First-principles data

IrCo8 (space group I4/mmm) | DFT (r2SCAN) | formation energy 0.01 eV/atom
ordered Ta0.5Nb1.5BC (space group Cm) | PET-OMat-S (machine-learned potential) | formation energy -0.31 eV/atom
NbCs3F6 (space group P-1) | DFT (r2SCAN) | formation energy -3.03 eV/atom
SnZrTeS2Se (space group Cm) | DFT (r2SCAN) (remark: doubtful: it includes the strain energy of another functional's geometry) | formation energy -0.89 eV/atom
Ni2Cu3 (space group Immm) | DFT (r2SCAN) | formation energy 0.04 eV/atom
La5Sn3As (space group P63/mcm) | DFT (r2SCAN) | formation energy -1.10 eV/atom
Ca3NiIn3Sn2 (space group P-62m) | DFT (r2SCAN) | formation energy -0.54 eV/atom
Ag3Na2KSbP (space group R3m) | WC (remark: doubtful: it includes the strain energy of another functional's geometry) | formation energy -0.29 eV/atom
NbTiBiO6 (space group P1) | DFT (r2SCAN) | formation energy -2.63 eV/atom
MgLiAgTiSe4 (space group I-4) | PET-MAD-S 1.6 (machine-learned potential) | formation energy -1.10 eV/atom
TiNbMnRu (space group F-43m) | r2SCAN+rVV10 | formation energy -0.38 eV/atom
WNa3N3 (space group Cc) | DFT (r2SCAN) | formation energy -0.61 eV/atom; vs experimental value: formation enthalpy = -358.7 kJ/mol (high-temperature calorimetry)